Computed values

Formula, Method, Mean atomic volume [Å^3/atom], lab value
MnP-type iridium monosilicide, PET-OMat-S (machine-learned potential), 14.5, volume 13.99 Å³/atom (diffraction)